Simulation summary

Task: estimate the r2SCAN meta-GGA result for Sc9GaAl2 (space group P4/mmm).
Answer: formation enthalpy -0.29 eV/atom

Task: estimate the MN15 result for Al2P2SeS5 (space group Cm, #8) (remark: doubtful: it includes the strain energy of another functional's geometry).
Answer: E_mix (ref. AlPSe3 and AlPS3, both C2/m) 20.29 meV atom⁻¹

Q: What does r2SCAN meta-GGA give for Mn3Fe (space group Pmmm, #47)?
A: The volume per atom is 13.2 A^3/atom.

Q: What does r2SCAN meta-GGA give for BaPtGa (space group P63/mmc, #194)?
A: The mass density is 8.318 g/cc, the nearest-neighbor distance averaged over all atoms is 2.849 angstrom, the cell length a is 4.369 angstrom, the length of lattice vector c is 9.711 angstrom and the Ba-site bond length averaged over the 12 nearest neighbours is 3.501 angstrom.

Task: estimate the r²SCAN+rVV10 result for USn4Se7 (space group Cm).
Answer: average U Bader charge 1.94 e, average Sn Bader charge 1.03 e and average Se Bader charge -0.87 e

Q: What does r2SCAN meta-GGA give for KScCr2O8 (space group P-3m1, #164)?
A: The formation enthalpy is -2.37 eV/atom.

Task: estimate the r2SCAN meta-GGA result for LaPt3Cu2 (space group P6/mmm, #191).
Answer: nearest-neighbour bond length d(Pt–Cu) 2.57 angstrom and nearest-neighbour bond length d(La–Cu) 3.14 angstrom

Task: estimate the r²SCAN+rVV10 result for Ni2MnSe3 (space group P21/m, #11).
Answer: density of states at the Fermi level 0.53 per eV per atom

Task: estimate the r²SCAN+rVV10 shifted to the HSE06 gap result for RbNaTlSb (space group R3m, #160).
Answer: n_⊥c (λ = 589 nm) 4.60 and refractive index for 589 nm light polarised parallel to the c-axis 2.74

Q: What does r2SCAN meta-GGA give for BaPd4F12 (space group Im-3m, #229)?
A: The Drude plasma frequency is 2.18 eV, the Fermi velocity v_F (rms) is 4.52 ×10⁵ m/s and the ρ·λ is 50.3 ×10⁻¹⁶ Ω m².

Q: What does vdW-DF-cx give for Y2Sc2BiTe3 (space group Cmmm, #65)?
A: The volume per atom is 27.3 A^3/atom.

Q: What does r2SCAN meta-GGA give for dilute-limit Si incorporation in La3V2N6 (space group I4/mmm, #139) (remark: it replaces V)?
A: The solution energy E_sol at solute saturation is 1.46 eV and the volume change ΔV is -3.0 Å³ per solute atom.

Task: estimate the r2SCAN meta-GGA result for Co2Ga (space group Pnma, #62).
Answer: Drude plasma frequency 4.87 eV, Fermi velocity v_F (rms) 5.58 ×10⁵ m/s, ρ·λ 14.4 ×10⁻¹⁶ Ω m², smallest principal plasma frequency 4.69 eV, plasma frequency along the direction where it is highest 5.13 eV and ρλ along the most favorable axis 12.9 ×10⁻¹⁶ Ω m²

Task: estimate the PET-MAD-S 1.6 (machine-learned potential) result for Hf2PbC MAX phase (under biaxial strain of +1.5% in the (0001) plane) (remark: without LO-TO splitting).
Answer: maximum zone-center phonon frequency (no LO-TO splitting) 553 cm-1

Q: What does WC give for CaAu4Ag2 (space group I4/mmm, #139) (remark: doubtful: it includes the strain energy of another functional's geometry)?
A: The formation enthalpy is -0.34 eV/atom.

Q: What does r2SCAN meta-GGA give for AgGaS2 (space group Pmn21, #31)?
A: The energy separation ΔE to the next valence band is 0.74 eV.

Q: What does DD-RSH-CAM give for interstitial Ge in Ca2Ge3O8 (space group C2/m)?
A: The (2+/4+) transition level above the valence band is 4.41 eV, the (2+/4+) transition level below the conduction band is 2.46 eV, the (1+/2+) double donor level above the valence band is 4.74 eV, the (1+/2+) double donor level below the conduction band is 2.12 eV, the (2-/1+) transition level above the valence band is 5.49 eV and the (2-/1+) transition level below the conduction band is 1.37 eV.

Q: What does r2SCAN meta-GGA give for W3Re (space group Fm-3m)?
A: The mass density is 19.61 g/cc, the energy relative to the most stable decomposition products is 37 meV atom⁻¹, the crystal binding energy relative to isolated atoms is 7.83 eV/atom and the DOS at the Fermi level is 0.65 per eV per atom.

Q: What does r²SCAN+U give for CuMnV4O12 (space group C2, #5)?
A: The modulus of elasticity in shear is 29.9 GPa, the Young's modulus (Y) is 77.5 GPa, the lateral contraction ratio ν is 0.30, the mass density is 3.53 g/cc, the bulk modulus (K) is 62.2 GPa and the universal anisotropy factor A_U is 0.31.

Task: estimate the r2SCAN meta-GGA result for Hf6CrAs2 (space group P-62m, #189).
Answer: Cr spin moment magnitude (with SOC) 2.09 μB

Q: What does r2SCAN meta-GGA give for BaVNiAs2 (space group I-4m2, #119)?
A: The lowest q = 0 optical phonon frequency ν_opt (minus sign if imaginary) is 79.20 cm-1.

Q: What does MS-PBEl give for NiSbTe (space group P213, #198)?
A: The density of electronic states g(E) within roughly 0.4 eV on either side of the Fermi level is 0.492 states/eV per atom.

Q: What does r²SCAN+rVV10 give for La6GaSb2 (space group P-62m)?
A: The on-site magnetic moment m_Ga is -0.10 μB.

Task: estimate the r2SCAN meta-GGA result for hexagonal MnSb.
Answer: net magnetic moment μ 1.86 μ_B/atom
Experiment gives MnSb (P63/mmc) a saturation moment per atom of 1.75 μB.

Q: What does GGA-PBEsol give for Cd3Zn4SSe6 (space group Cm)?
A: The electron effective mass is 0.08 mₑ.

Q: What does r²SCAN+rVV10 give for C13H14BN3O (space group P1, #1)?
A: The bulk/shear modulus ratio is 1.97, the longitudinal speed of sound is 3.79 km s⁻¹, the transverse wave speed c_T is 2.09 km s⁻¹, the average acoustic velocity is 2.33 km s⁻¹, the T_D is 326 K and the amorphous limit of the lattice thermal conductivity is 0.98 W m-1 K-1.

Task: estimate the r2SCAN meta-GGA result for Ca6IrZn (space group Amm2, #38).
Answer: net magnetic moment μ 0.04 μ_B/atom

Q: What does BLYP give for Sc3Au4 (space group I4/mmm, #139)?
A: The calculated bandgap is 0.00 eV.

Task: estimate the DFT-LDA result for WIr3O8 (space group R-3).
Answer: density of electronic states g(E) within roughly 0.4 eV on either side of the Fermi level 0.329 states/eV per atom

Task: estimate the r²SCAN+rVV10 result for C9H11NO6S (space group P-1, #2).
Answer: elastic tensor component C24 -3.5 GPa, elastic tensor component C25 3.8 GPa, elastic tensor component C26 -2.9 GPa, elastic tensor component C34 7.6 GPa, elastic tensor component C35 7.4 GPa and elastic tensor component C36 -1.4 GPa

Q: What does r2SCAN meta-GGA give for SrLaPt2P2 (space group P-3m1, #164)?
A: The elastic tensor component C11 is 205 GPa, the elastic tensor component C12 is 108 GPa, the elastic tensor component C13 is 51.0 GPa, the elastic tensor component C33 is 142 GPa, the elastic tensor component C44 is 40.4 GPa and the elastic tensor component C14 is -4.8 GPa.

Task: estimate the r2SCAN meta-GGA result for Sc3Ag3Sb4 (space group I-43d).
Answer: modulus of elasticity in shear 27.6 GPa, Young's modulus (Y) 73.8 GPa, lateral contraction ratio ν 0.34, mass density 6.96 g/cc, bulk modulus (K) 77.0 GPa and universal anisotropy factor A_U 0.03